First-principles data

Task: estimate the DFT-r2SCAN result for tetragonal SrY<sub>2</sub>Ir<sub>2</sub> in #139.
Answer: average volume per atom 25.7 Å3/atom

Q: What does DFT-HSE06 give for monoclinic Ga<sub>5</sub>N<sub>3</sub>As<sub>2</sub> in #5?
A: The average volume per atom is 15.1 Å3/atom.

Task: estimate the DFT (LDA) result for orthorhombic S (sulfur) in #20.
Answer: average volume per atom 21.8 Å3/atom
In experiments on S (Fddd), the volume is 25.78 Å³/atom (diffraction).

Task: estimate the r2SCAN+rVV10 result for Rb5SbO4Br2 in Amm2.
Answer: average volume per atom 26.7 Å3/atom

Q: What does r2SCAN+U give for trigonal La<sub>3</sub>Cu<sub>2</sub>CoO<sub>9</sub> in #164?
A: The average volume per atom is 11.3 Å3/atom.

Q: What does DFT-PBEsol give for tetragonal ZrW<sub>3</sub>Ge<sub>2</sub> in #107?
A: The average volume per atom is 16.8 Å3/atom.

Task: estimate the r2SCAN+rVV10 result for monoclinic zinc diarsenide (without spin polarization).
Answer: average volume per atom 22.9 Å3/atom
As measured, ZnAs2 (P21/c) has a volume of 23.29 Å³/atom (diffraction).

Task: estimate the DFT-r2SCAN result for FeIr3 in Cmmm.
Answer: average volume per atom 13.8 Å3/atom